| Element | Electron affinity (kJ/mol) |
|---|---|
| scandium | 17 |
| iridium | 151 |
| gadolinium | 20 |
| chlorine | 349 |
| strontium | 5.0 |
| sulfur | 200 |
| hafnium | 17 |
| yttrium | 30 |
| platinum | 205 |
| manganese | unbound |